DFT results

| crystal | symmetry | system | lab value | functional | remark | result |
|---|---|---|---|---|---|---|
| a-As49Te40Se11 | - | - | - | r²SCAN+rVV10 | a learned potential made the glass; this method failed its lab check; its conductivities tend to be low | Allen-Feldman thermal conductivity at 600 K 0.137 W/m-K |
| amorphous Sb12Te78S10 | - | - | - | r²SCAN+rVV10 | a learned potential made the glass | material density 5.584 g cm⁻³; modulus of elasticity 19.870 GPa; CN_avg 2.327; average nearest-neighbor bond length 2.801 Å; energy of formation from the elements 0.059 eV/atom |
| C4S3Cl4 | No. 2 | - | volume 21.18 Å³/atom (180 K, diffraction) | r²SCAN+rVV10 | - | mean atomic volume 20.4 Å³/atom |
| HfTi4C5 | I4/mmm | - | - | DFT (r2SCAN) | - | unit-cell edge length a 3.118 Å; lattice constant c 21.93 Å; D_calc 6.695 g cm⁻³; mean nearest-neighbor separation 2.147 Å; shortest nearest-neighbor distance 2.131 Å |
| ThTl4Te4 | No. 12 | - | - | r²SCAN+rVV10 | - | mean force-constant self-term for Tl 27 N/m; mean force-constant self-term for Th 127 N/m; mean force-constant self-term for Te 66 N/m |
| Mg2TeSe | R-3m | - | - | DFT (r2SCAN) | - | mean atomic volume 23.4 Å³/atom |
| In0.4375Ga0.5625P0.5Sb0.5/In0.5625Al0.4375As0.8125Sb0.1875 interface, pseudomorphic on InAs(001) | - | - | - | HSE06 with spin–orbit coupling | - | conduction band offset of In0.5625Al0.4375As0.8125Sb0.1875 with respect to In0.4375Ga0.5625P0.5Sb0.5 -0.087 eV; valence band offset of In0.4375Ga0.5625P0.5Sb0.5 with respect to In0.5625Al0.4375As0.8125Sb0.1875 0.271 eV; computed bandgap of In0.4375Ga0.5625P0.5Sb0.5 0.651 eV; computed bandgap of In0.5625Al0.4375As0.8125Sb0.1875 0.836 eV |
| TaxNb1−xSi2 (x = 0.222) | No. 180 | random-alloy phase | - | DFT (r2SCAN) | - | mean atomic volume 14.5 Å³/atom |